Simulation summary

scheelite-type barium tungsten oxide (space group I4₁/a, tetragonal) / r2SCAN+rVV10 (remark: without LO-TO splitting) / highest zone-center phonon: 940 cm-1 [measured: highest zone-centre phonon 925 cm⁻¹ (spontaneous Raman)]
axinite-(Fe) (Al₂FeCa₂HSi₄BO₁₆) / r2SCAN+U / mean Bader charge (O): -1.65 e